Calculated properties

According to HSE06 hybrid DFT, the (10-1) face of Ca4 Ga1 Nb1 O8 (P2_1/c) (Ca-terminated, with O beneath, from the bulk band edges) has a VBM depth below vacuum of 5.79 eV.
At the HSE06 hybrid DFT level, covellite copper(II) sulfide (P6_3/mmc) (remark: without LO-TO splitting) shows a highest-frequency Γ mode without LO–TO splitting of 511 cm-1. In the lab, CuS (hexagonal covellite, P63/mmc) shows a highest zone-centre phonon of 474.6 cm⁻¹ (powder, nanostructure, Raman spectroscopy).
At the r2SCAN with the coupling to phonons level, Co1 Si2 Y1 (Cmcm) shows a linear specific heat coefficient γ_el (r2SCAN, incl. any SOC correction) of 5.92 mJ/(mol K²).
According to r2SCAN+rVV10, NaLaSe2 (R-3m) has a density of states effective mass for electrons of 1.5 m_e, an effective density of states at the conduction band edge at 300 K of 4.4e+19 per cm³, an energy separation to the next conduction band of 1.06 eV, a m_h of 1.4 m_e, a m_dh* of 4.1 m_e and an effective valence band density of states (300 K) of 2.1e+20 per cm³.
At the MS1 level, Mg3 Zr2 (R-3m) (remark: doubtful: it includes the strain energy of another functional's geometry) shows a ΔH_f of 0.03 eV atom⁻¹.
According to r2SCAN meta-GGA, Co1 Pd2 Ta1 (Amm2) has a Ta-5d N(E_F) per eV per Ta atom of 0.69, a Co-3d N(E_F) per eV per Co atom of 0.58 and a Pd-4d N(E_F) per eV per Pd atom of 0.21.
According to r2SCAN+rVV10, Ca5P2 (C2/c) has an atomic volume of 28.3 Å3/atom.
According to r2SCAN+D4, AsTe2 (C2/m) has a ΔH_f of 0.06 eV atom⁻¹.
At the HSE06 hybrid DFT level, Bi2ZnO4 (C2/m) shows a calculated minimum direct band gap of 3.41 eV.
At the r2SCAN+U level, F4 Mn1 V1 (P2_1/c) shows a V quadrupolar coupling magnitude of 1.48 MHz and a V NQR frequency ν_NQR (highest line) of 0.310 MHz.
At the r2SCAN meta-GGA level, O16 Pt12 Zn1 (Fm-3) shows a C11 of 349 GPa, a C12 of 178 GPa and a C44 of 56.3 GPa.
According to DFT (PBEsol), Hg7 Se4 Te4 Zn1 (P3m1) has an enthalpy of mixing ΔH_mix from the P3m1 end members Zn2SeTe and Hg2SeTe of 8.553 meV per atom.
At the r2SCAN+rVV10 level, Pd2Bi5 (C2/c) shows a calculated electronic band gap of 0.00 eV.
According to HSE06 hybrid DFT, Al2 S2 Se1 (Cc) (on the lattice of Ga2S2Se) has a calculated electronic band gap of 3.90 eV.
At the r2SCAN+U+rVV10 level, Ba1 Cl4 Fe1 (I4_122) shows an energy separation to the next valence band of the same spin of 1.16 eV.
At the r2SCAN+rVV10 level, C10H24BrN2NaO5 (C2) shows a ΔH_f of -0.47 eV atom⁻¹.
At the r2SCAN meta-GGA level, Ag2 As1 S4 Sb1 (Imma) shows an average QTAIM charge of Ag of 0.50 e, an average QTAIM charge of Sb of 1.26 e, an average QTAIM charge of As of 0.87 e and an average QTAIM charge of S of -0.78 e.
At the r2SCAN meta-GGA level, S2 Sb1 Ti1 (R-3m) shows a Ti-3d N(E_F) per eV per Ti atom of 1.15, a Sb-5s N(E_F) per eV per Sb atom of 0.045, a Sb-5p N(E_F) per eV per Sb atom of 0.43 and a S-3p N(E_F) per eV per S atom of 0.11.
At the r2SCAN meta-GGA level, strontium orthogermanate (I4/mmm) (at 600 K) shows a phonon thermal conductivity in the a direction inside one 100 nm grain of 4.0 W/m-K, a lattice thermal conductivity κ_L of an individual 100 nm crystallite along the b axis of 4.0 W/m-K and an intragrain lattice thermal conductivity along c for a grain size of 100 nm of 2.9 W/m-K.
At the optB86b-vdW level, a two-dimensional crystal of vanadium pentoxide (C2/m) (1 layer) shows a conduction band minimum below the vacuum level of 6.84 eV. Measurements on V2O5 (Pmmn) find a surface electron affinity of 6.46 eV.
At the HSE06 hybrid DFT level, Si3GeSn2 (P3m1) shows a bulk modulus B of 69 GPa.
At the r2SCAN meta-GGA level, Al4 C5 Si2 (R-3m) shows a mass per unit volume of 3.07 g cm⁻³, a decomposition energy ΔE_d (compound minus competing phases) of 72 meV per atom and a cohesive energy of 5.80 eV atom⁻¹.
According to r2SCAN+U, Ba2MnSnO6 (Fm-3m) has a calculated electronic band gap of 0.63 eV.
According to r2SCAN meta-GGA, Rh2SbTe (P-6m2) has a minimum Rh–Sb interatomic distance of 2.70 Å and a minimum Rh–Te interatomic distance of 2.72 Å.